Calculations on WVGe<sub>4</sub> in P4/mmm with r²SCAN yield an atomic volume of 14.8 A^3/atom.
With GFN1-xTB (tight binding), we obtain for ZrSi<sub>4</sub>C<sub>5</sub> in R3m an atomic volume of 12.4 A^3/atom.
Calculations on rock-salt BaSe in Fm-3m (at 1 GPa) with PW91 yield an atomic volume of 35.7 A^3/atom. Experiment gives BaSe (Fm-3m) at ambient pressure a volume of 35.94 Å³/atom (diffraction).
With GGA-PBE, we obtain for MoSiC2 in P63mc (-2% biaxial strain in the (0001) plane) an atomic volume of 11.4 A^3/atom.